Calculated properties

| Compound | Space group | System | experimental value | Theory | Atomic volume [A^3/atom] |
|---|---|---|---|---|---|
| trigonal Ca2TeF2 | P-3m1 | (11-20) in-plane biaxial strain of -0.5% | - | vdW-DF2 | 22.1 |
| orthorhombic Mg3CuGe2 (magnesium copper germanide) | Pnma | - | - | DFT-r2SCAN | 18.8 |
| hexagonal Ta-W-Co compound TaWCo6 | P-6m2 | - | - | DFT-PBEsol | 11.3 |
| monoclinic La-Co-Ir-Au compound La8CoIrAu2 | P2/m | - | - | DFT-r2SCAN | 31.7 |
| orthorhombic Cd2ZnS3 (cadmium zinc sulfide) | Cmc21 | - | - | DFT-r2SCAN | 23.3 |
| monoclinic SrPt(PO4)2 | C2/c | - | - | DFT-r2SCAN | 12.8 |
| tetragonal Sc-Mg-In compound Sc3MgIn4 | I4/mmm | - | - | DFT-r2SCAN | 22.1 |
| orthorhombic MgMoO4 (magnesium molybdate) | Cmcm | - | MgMoO4 (C2/m): volume = 13.23 Å³/atom (293 K, diffraction) | DFT-r2SCAN | 13.1 |
| rhombohedral CaRhSb2 (calcium rhodium antimonide) | R3m | - | - | r2SCAN+rVV10 | 24.3 |
| triclinic KYIn2I5Cl | P1 | - | - | PET-OMAD-S (machine-learned potential) | 42.1 |
| monoclinic Na5BiO5 (sodium bismuth oxide) | C2/m | - | - | MACE-MPA-0 (machine-learned potential) | 14.6 |
| rhombohedral CaSn(BO3)2 | R-3 | - | volume = 10.96 Å³/atom (diffraction) | r2SCAN+U | 11.0 |
| CsCoS2 | Immm | -1.2% uniaxial strain along [001] | - | DFT-HSE06 | 30.4 |
| orthorhombic Ga2AlN2As | Imm2 | - | - | PET-OMat-S (machine-learned potential) | 14.7 |
| monoclinic CdThBr6 (cadmium thorium bromide) | C2/m | - | - | rVV10 | 33.8 |
| orthorhombic Ga2S3 (gallium(III) sulfide) | Cmc21 | - | Ga2S3 (Cc): volume = 21.34 Å³/atom (294 K, diffraction) | r2SCAN+rVV10 | 20.0 |
| orthorhombic Mg-Zr-Au compound Mg3ZrAu2 | Pmc21 | - | - | DFT-r2SCAN | 19.2 |
| monoclinic AlSBr | C2/m | - | - | rev-vdW-DF2 | 25.7 |
| orthorhombic Ni-In-Bi compound Ni2InBi3 | Amm2 | - | - | DFT-r2SCAN | 23.1 |
| SrMo3O6(PO4)2 | P21/m | - | volume = 13.07 Å³/atom (diffraction) | r2SCAN+U | 13.2 |
| tetragonal TiInSb (titanium indium antimonide) | P4/nmm | - | - | DFT-PBEsol | 21.1 |
| tetragonal Al2SSe2 | I41md | under 2 GPa pressure | - | DFT-r2SCAN | 25.7 |
| orthorhombic Pd2Te (palladium telluride) | Cmc21 | - | - | DFT-r2SCAN | 18.6 |
| tetragonal Ta-Pt compound TaPt | P4/nmm | - | - | DFT (LDA) | 16.1 |
| cubic ScMoF6 (scandium molybdenum fluoride) | Fm-3m | - | - | r2SCAN+U | 16.9 |
| monoclinic C14H12S6 | C2/c | - | - | r2SCAN+rVV10 | 11.8 |
| monoclinic Pd-Zn-In compound Pd10ZnIn | C2/m | - | - | HISS | 15.1 |
| AuIrTe2 | R-3m | - | - | DFT-HSE06 | 27.1 |
| V4AgS8 | I-4m2 | - | - | DFT-PBEsol | 16.9 |
| TiPd2NiGe2 | P-4m2 | - | - | PET-OMat-S (machine-learned potential) | 15.3 |
| B2 LuMg | Pm-3m | - | volume = 25.33 Å³/atom (diffraction) | DFT-r2SCAN | 25.7 |
| CdMnBr4 | R-3m | - | - | r2SCAN+U+rVV10 | 27.9 |